DFT results

Mg2CdSeS2 (Cmc2_1), 300 K by r²SCAN+rVV10 → phonon thermal conductivity in the a direction inside one 100 nm grain 2.3 W/mK, single-grain lattice thermal conductivity κl (b axis, 100 nm grain) 2.9 W/mK, lattice contribution to the thermal conductivity along c within one grain of size 100 nm 4.3 W/mK
Al2Te2BrCl (Cm) by r²SCAN+rVV10 → hole effective mass along [010] 0.25 mₑ, effective mass of holes at 32° to the ab-plane normal 2.5 mₑ, hole effective mass at 9° from [10−1] 3.7 mₑ
MoCo (P4/mmm) by HSE → wavenumber of the lowest-lying optical phonon at the Brillouin zone centre (negative if imaginary) 174.7 cm^-1
Li2TeO3 (C2/c) by r²SCAN+D4 → density ρ 3.94 g/cm^3, energy above the lowest-energy combination of other phases -32 meV/atom
ScSbS3 (P2_1/m) by r²SCAN+D4 → V/N 23.4 Å3/atom
Na2W2O7 (Cmce) by r²SCAN → V/N 14.3 Å3/atom; vs experimental value: volume = 14.36 Å³/atom (diffraction)
Cr8Ru (I4/mmm), ε_biax = +3% in the (001) plane by r²SCAN → lattice strain perpendicular to the (001) planes -1.841 %
PdCu2Sb2 (Pmn2_1) by r²SCAN+rVV10 → formation energy -0.18 eV per atom
Gd3GaO6 (Cmc21) by HSE → theoretical minimum vertical gap between the valence and conduction bands 5.44 eV
orthorhombic MgSiN2 (Pna21), Se substituting for N (site 2 of 2), 3.12% Se by WC → M_tot per cell 1 μ_B, largest local magnetic moment (spin contribution) 0.318 μ_B
La2NiSnN (P21/m) by r²SCAN → V/N 22.9 Å3/atom
ZnPbO3 (R32), ordered, space group R32, 57% unlike pairs by HSE → theoretical energy band gap 1.31 eV
3R-LaCuO2, N at the O position by r²SCAN with HSE06 band edges → charge-state transition level (-/0) referenced to the VBM 1.70 eV, charge-state transition level (-/0) under the CBM 2.16 eV
P2_13 PtAl (100) on top of R-3 MgTiO3 (10-14) by r²SCAN+rVV10 (remark: this method failed a lab check: work of separation) → separation work 1.02 J m-2
CeHgSbO (P4/nmm) by r²SCAN → energy above the ground-state hull 133 meV/atom, cohesive energy (E_coh) 4.15 eV per atom, density ρ 8.71 g/cm^3, SOC-corrected formation energy -1.710 eV per atom
Ba2NiAu (Amm2) by r²SCAN → interband ε2 at 0.5 eV 20, interband ε2 at 0.75 eV 20, interband ε2 at 1 eV 21, interband ε2 at 1.25 eV 19, interband ε2 at 1.5 eV 16, interband ε2 at 2 eV 15
AgCdVO4 (Pnma) by HSE → theoretical minimum vertical gap between the valence and conduction bands 3.63 eV
TiNiAl2 (P4/mmm) by r²SCAN → ⟨V_Bader⟩(Ti) 12.9 Å3, ⟨V_Bader⟩(Ni) 19.1 Å3, ⟨V_Bader⟩(Al) 11.7 Å3
PtAu3 (C2/m) by r²SCAN → ρλ product along the least favorable axis 11.8 ×10⁻¹⁶ Ω m²
Mg3Te2Se(001) surface (Cc), top layer 2 Mg, then Te2Se and, on the other side, top layer Mg, then Te2Se by r²SCAN+rVV10 → mean E_surf 0.75 J m-2, directionally averaged mean tensile surface stress f 0.2 N/m
P6_3/mmc Ti2InN (10-10) on top of I4_1/amd ZrSiO4 (110) by r²SCAN+rVV10 → minimum interfacial distance 1.99 Å, interface dipole -0.17 eV
a-Si0.4N0.4O0.2, interstitial O, site-to-site average by HSE (remark: this method failed its lab check in oxides; a learned potential made the glass) → effective correlation energy U for charge state -1 -0.66 eV
Ca2AlO4 (I4/mmm) by r²SCAN → modulus of rigidity (G) 67.4 GPa, Young's modulus (Y) 175 GPa, Poisson's ratio (μ) 0.30, density ρ 3.54 g/cm^3, modulus of hydrostatic compression 143 GPa, universal anisotropy 0.27
Nb4WIr5 (P4/mmm) by r²SCAN → ⟨V_Bader⟩(Nb) 12.7 Å3, ⟨V_Bader⟩(W) 13.1 Å3, ⟨V_Bader⟩(Ir) 18.5 Å3
K2ScNpS4 (P2/m) by HSE → theoretical minimum vertical gap between the valence and conduction bands 1.26 eV
Pb3Au2Zn2P4 (P-3m1) by GGA-PBEsol → formation energy -0.07 eV per atom
LaNi2P2 (I4/mmm) by r²SCAN → plasma frequency ωp 4.48 eV, rms Fermi velocity ⟨v_F²⟩^(1/2) 4.49 ×10⁵ m/s, ρλ 11.7 ×10⁻¹⁶ Ω m², smallest principal plasma frequency 4.32 eV, maximum plasma frequency 4.80 eV, ρ × λ (best axis) 10.6 ×10⁻¹⁶ Ω m²
Pb4O(BO3)(PO4) (P2_1/c), Cl at the O position, Wyckoff 4e, fractional coordinates (0.21, 0.72, 0.16), defect formation energy minimized over allowed chemical potentials by r²SCAN with HSE06 band edges (remark: further charges may be stable) → formation energy with the Fermi level at midgap 1.21 eV
Sc2AgAuSn2 (Pm) by r²SCAN → Sc 3d PDOS at EF (states/eV/Sc atom) 0.12, Ag 4d PDOS at EF (states/eV/Ag atom) 0.005, Au 5d PDOS at EF (states/eV/Au atom) 0.005, Sn 5s PDOS at EF (states/eV/Sn atom) 0.00, Sn 5p PDOS at EF (states/eV/Sn atom) 0.025
In2Ga2N3As (R3m) by GGA-PBEsol → electronic DOS in a window of about ±0.4 eV centered on the Fermi energy 0.079 states/eV per atom
RbK2LiH4 (Cmcm) by r²SCAN → energy above the ground-state hull 35 meV/atom, cohesive energy (E_coh) 1.96 eV per atom, density ρ 1.76 g/cm^3
SrLaO2Br (Cmcm) by r²SCAN → formation energy -3.17 eV per atom